Within r²SCAN, Al₉Ni₂Sr (space group I4₁/amd, tetragonal) is found to have an average volume per atom of 16.3 Å3/atom.

VMn₃O₄ (space group Cmmm, orthorhombic) was studied in r²SCAN+U, where its average volume per atom equals 10.7 Å3/atom.

Within MACE-MPA-0 (machine-learned potential), epsilon-Fe2N-type W₂C ((112̄0) in-plane biaxial strain of +1%) is found to have an average volume per atom of 12.9 Å3/atom.

Within r²SCAN, B₂₂P₄S₃ (space group R3̄m, rhombohedral) is found to have an average volume per atom of 10.0 Å3/atom.

Within r²SCAN+rVV10, TaNa₂KS₄ (space group Pmn2₁, orthorhombic) is found to have an average volume per atom of 25.6 Å3/atom.

Within r²SCAN, ordered Sr₃Ga₀.₅Al₀.₅ (space group I4/mmm, tetragonal) is found to have an average volume per atom of 42.6 Å3/atom.

AlZn₂CuTe₄ (space group I4̄2m, tetragonal) was studied in PBEsol, where its average volume per atom equals 27.4 Å3/atom.

CrPS4 (space group C2/m) was studied in r²SCAN+rVV10, where its average volume per atom equals 20.2 Å3/atom. Measurements on CrPS4 (C2) find a volume of 20.16 Å³/atom (diffraction).

PbK₂Cl₄ (space group C2/m, monoclinic) ((001) in-plane biaxial strain of -0.8%) was studied in HSE06, where its average volume per atom equals 32.1 Å3/atom.

MgIn2GeN4 (space group I-42m) was studied in r²SCAN, where its average volume per atom equals 13.6 Å3/atom.

Within r²SCAN+rVV10+SOC, Cu₂MgSiSe₄ (space group Pmn2₁, orthorhombic) is found to have an average volume per atom of 21.7 Å3/atom. Experimentally, it has a volume of 21.98 Å³/atom (293 K, diffraction).

AlCo₂Si₂ (space group P3̄m1, trigonal) ((101̄0) in-plane biaxial strain of +0.75%) was studied in PBEsol, where its average volume per atom equals 12.2 Å3/atom.

Nb₃Ta₃As₃SbP₂ (space group C2, monoclinic) was studied in optPBE-vdW, where its average volume per atom equals 18.0 Å3/atom.

Within r²SCAN, Sn₃Rh₄Sc (space group I4/mmm, tetragonal) is found to have an average volume per atom of 16.6 Å3/atom.

V5W4Ru (space group P4/mmm) was studied in r²SCAN, where its average volume per atom equals 14.2 Å3/atom.

Within r²SCAN, Ga₄Mg₇ (space group P6̄m2, hexagonal) is found to have an average volume per atom of 20.0 Å3/atom.

Within r²SCAN, Li2Pb3PaS6 (space group C2/m) is found to have an average volume per atom of 24.0 Å3/atom.

Within HSE06, UY₂C₃ (space group C2/m, monoclinic) is found to have an average volume per atom of 15.8 Å3/atom.

Within r²SCAN+rVV10, GaSrAs (space group Pnma, orthorhombic) is found to have an average volume per atom of 25.6 Å3/atom.

ZrPt₃Rb₂S₆ (space group Fmmm, orthorhombic) was studied in r²SCAN, where its average volume per atom equals 24.7 Å3/atom.

GeSe₂ (space group P3̄m1, trigonal) was studied in r²SCAN+rVV10, where its average volume per atom equals 23.0 Å3/atom.

Within AM05, Ga₂Pt₂Rh (space group P3̄m1, trigonal) is found to have an average volume per atom of 15.2 Å3/atom.

ThOTe (space group P4/nmm, tetragonal) was studied in r²SCAN, where its average volume per atom equals 24.4 Å3/atom. As measured, it has a volume of 21.27 Å³/atom (100 K, diffraction).

Within PBEsol, Zn₂AuBaGe (space group I4mm, tetragonal) is found to have an average volume per atom of 21.3 Å3/atom.

PbMn₂As (space group P3̄m1, trigonal) was studied in r²SCAN, where its average volume per atom equals 21.5 Å3/atom.

Within PBEsol+D3, SnLa₂BaO₆ (space group R3, rhombohedral) is found to have an average volume per atom of 16.7 Å3/atom.

Re₂Ta₂S₇Se (space group P3m1, trigonal) was studied in rVV10, where its average volume per atom equals 19.6 Å3/atom.

GaZn₂V (space group P4/mmm, tetragonal) was studied in HSE06, where its average volume per atom equals 13.9 Å3/atom.

Within r²SCAN+D3(BJ), BiSbAlS₄I (space group Cm, monoclinic) is found to have an average volume per atom of 25.1 Å3/atom.

Within r²SCAN, Y₈BSe₃S₄ (space group R3̄m, rhombohedral) is found to have an average volume per atom of 22.2 Å3/atom.

NbPTe₃Se (space group Cmmm, orthorhombic) was studied in r²SCAN+rVV10, where its average volume per atom equals 27.2 Å3/atom.

TaRbCl₆ (space group C2/m, monoclinic) was studied in PBEsol (remark: doubtful: it relaxed to a cell whose proportions differ from the given one's by over 8%), where its average volume per atom equals 28.3 Å3/atom.